Calculated properties

| Crystal | Space group | Theory | Electrical resistivity along the a axis at 300 K [micro-ohm cm] | c-axis resistivity at 300 K [micro-ohm cm] | measured |
|---|---|---|---|---|---|
| GaCoGe | No. 129 | DFT (PBEsol) | 20 | 32 | - |
| hP12-WB2 | No. 194 | PBEsol + spin-orbit coupling | 16 | 8.4 | resistivity 23.49 μΩ cm (polycrystal, 295 K, four-point probe) |
| RhLa2Si3 | No. 191 | DFT (r2SCAN) | 42 | 44 | - |
| ZnNi2CoN | No. 123 | DFT (PBEsol) | 60 | 33 | - |
| ScMn2Al5 | I4/mmm | DFT (PBEsol) | 16 | 100 | - |